Simulation summary

lithium nickel oxide [Pmmn, No. 59], double counting: following, kelvin: 600
functional: PBEsol+DMFT at 600 K, paramagnetic
Eg (DMFT, paramagnetic): 0.0 eV
effective mass enhancement from dynamical mean-field theory: 3.9
Sommerfeld constant per formula unit calculated within DMFT: 10.0 mJ/(mol K²)
maximum persistent local magnetic moment along one axis in the paramagnetic state (DMFT): 0.8 Bohr magnetons
largest instantaneous local magnetic moment along one axis from DMFT: 1.38 Bohr magnetons
experiment: LiNiO2 (R-3m): band gap 0.4 eV (powder)

defect chalcopyrite cadmium thiogallate
functional: DFT-HSE06
calculated Eg^dir: 3.30 eV
experiment: smallest direct gap 3.25 eV (thiogallate, 300 K, forbidden transition, optical)

Pb2TiSnO6 [I4mm, No. 107], +0.5% biaxial strain in the (001) plane
functional: DFT-PBE
cell volume per atom: 14.9 Å^3/atom

SrZn2As2 [I4/mmm]
functional: HSEsol
net spin moment: 0.00 μB/atom

Pb2SnS2Se [I4/mmm, No. 139], +0.75% biaxial strain in the (001) plane
functional: SCAN
cell volume per atom: 26.8 Å^3/atom

Tl2Ag2HfSe4 [P42/mcm, No. 132]
functional: r2SCAN+rVV10
density: 7.37 g/cm^3
energy relative to competing phases: 50 meV/atom
crystal binding energy relative to isolated atoms: 3.85 eV/atom

lead iodide [C2/m, No. 12]
functional: r2SCAN+rVV10
calculated band gap: 2.40 eV
experiment: PbI2 (P-3m1): band gap 2.6 eV (300 K)

sodium bifluoride [I4/mcm, No. 140]
functional: DFT-r2SCAN
optical permittivity ε_opt: 1.85
min. optical phonon freq.: 113 1/cm
highest Γ-point phonon frequency including LO–TO splitting: 1807 1/cm
ν(Na) for oscillation in unison with its own images: 189 1/cm

Zn5Te4I2 [P-4m2, No. 115]
functional: DFT-r2SCAN
hole effective mass in the heaviest direction: 3.16 m_e
energy separation between the highest and second-highest valence bands at the VBM k-point: 0.00 eV
minimum interband spacing to the next-higher band over near-edge electron states: 0.71 eV
smallest separation ΔE_min to the next band for near-edge hole states: 0.00 eV
average in-plane electron effective mass (r2SCAN): 0.16 m_e

TlSe-type InGaTe2
functional: r2SCAN+rVV10
net spin moment: 0.00 μB/atom

NaGaS2 [Pna21, No. 33]
functional: DFT-r2SCAN
remark: without LO-TO splitting
highest-frequency Γ mode without LO–TO splitting: 395 1/cm

Na3O(CN) [R3m]
functional: DFT-r2SCAN
cell volume per atom: 15.1 Å^3/atom

Mg2Si [Fm-3m], +0.8% uniaxial strain along [111]
functional: PET-MAD-S 1.6 (machine-learned potential)
cell volume per atom: 21.2 Å^3/atom
experiment: unstrained Mg2Si (Fm-3m): volume 21.34 Å³/atom (diffraction)

NaHoIn6 [P4/mmm, No. 123]
functional: DFT-r2SCAN
enthalpy of formation: -0.33 eV/atom

Rh on Rh(100), at 520 K and 60 ML/s
functional: VASP (PBE)
terrace diffusion barrier: 0.800 eV
activation energy for step descent: 1.03 eV
log10(island count per cm2): 13.32
exposed seed fraction at a nominal coverage of 1 ML: 27.0 %
fraction of atoms intermixed into the seed by exchange: 0.0 %

TlAuI2 [R-3m, No. 166]
functional: DFT-HSE06
net spin moment: 0.00 μB/atom

ThAu2Sn [Fm-3m, No. 225]
functional: DFT-PBE
density: 13.22 g/cm^3
energy relative to competing phases: -58 meV/atom
crystal binding energy relative to isolated atoms: 4.54 eV/atom
total DOS at the Fermi energy: 0.35 per eV per atom

TlBS3 [P21/c]
functional: r2SCAN+rVV10
density: 4.90 g/cm^3
energy relative to competing phases: 3 meV/atom
crystal binding energy relative to isolated atoms: 4.03 eV/atom

cubic Sc3In
functional: AM05
mean density of states in a window of roughly ±0.2 eV centred on EF: 1.779 states/eV per atom
average Fermi velocity: 1.818 10⁵ m/s

NaMgAs [P4/nmm, No. 129], -2% biaxial strain in the (001) plane
functional: DFT-PBEsol
cell volume per atom: 22.1 Å^3/atom
experiment: unstrained NaMgAs (P4/nmm): volume 23.26 Å³/atom (diffraction)

SrZr2SnS6 [Pmc21, No. 26]
functional: G0W0@r2SCAN
smallest vertical quasi-particle gap at the G₀W₀ level with an r²SCAN reference: 1.74 eV
difference between the direct and fundamental band gaps (G0W0 from r2SCAN): 0.00 eV

zirconium nitride bromide [Pmmn, No. 59]
functional: r2SCAN+D4
enthalpy of formation: -1.92 eV/atom

HfZrCN(11-20) surface [R3m, No. 160], 8.1 Å film
functional: DFT-PBE
remark: doubtful: it includes the strain energy of another functional's geometry
specific surface energy: 3.10 J/m^2

NbCo2Al [P4/mmm, No. 123]
functional: SevenNet-0 (machine-learned potential)
remark: without LO-TO splitting
highest-frequency Γ mode without LO–TO splitting: 272 1/cm

magnesium germanium nitride [R-3m, No. 166]
functional: DFT-PBEsol
harmonic average of the effective mass of holes over crystal directions: 0.694 m_e
Hill-averaged shear modulus GH: 152.8 GPa
Young's modulus (Voigt–Reuss–Hill average): 364.5 GPa
c11: 454.1 GPa
c12: 114.0 GPa

RbCaIrH6 [P63mc, No. 186]
functional: evGW0 from PBE
evGW0 direct band gap: 6.12 eV

V2Fe4H [P4/mmm, No. 123]
functional: DFT-r2SCAN
density: 7.17 g/cm^3
energy relative to competing phases: 59 meV/atom
crystal binding energy relative to isolated atoms: 4.42 eV/atom
total DOS at the Fermi energy: 0.45 per eV per atom

SnZnO2 [P4mm, No. 99], at 1.5 GPa
functional: PBE+D3+U
calculated band gap: 1.10 eV

PbFCl-type CaFCl, at 6 GPa
functional: DFT-PBE
cell volume per atom: 16.1 Å^3/atom
experiment: CaFCl (P4/nmm) at ambient pressure: volume 17.23 Å³/atom (diffraction)

NdMnReO6 [P21, No. 4]
functional: r2SCAN+U
remark: 4f moments left out
net spin moment: 0.00 μB/atom

Li3WO3N [R3m, No. 160], temperature: 300
functional: Boltzmann equation in PET-MAD, on a structure that the potential relaxed and DFT didn't
average lattice thermal conductivity at 300 K from the Boltzmann transport equation with a machine-learned potential: 11.79 W/(m·K)
highest principal lattice thermal conductivity at 300 K from the Peierls–Boltzmann equation with a machine-learned force field: 12.66 W/(m·K)
Boltzmann-transport lattice thermal conductivity κl along the poorest-conducting direction at 300 K from a machine-learned force field: 11.35 W/(m·K)
κL anisotropy (max/min) at 300 K from the phonon BTE with an ML potential: 1.12
average isotopically pure lattice thermal conductivity at 300 K (BTE, machine-learning potential): 12.02 W/(m·K)
mean frequency-normalised phonon linewidth at 300 K from MLIP-based Boltzmann transport: 1.5 %

yttrium tritelluride [Cmcm, No. 63]
functional: isotropic Eliashberg theory in PBEsol
superconducting transition temperature from isotropic Eliashberg theory: 0.1 K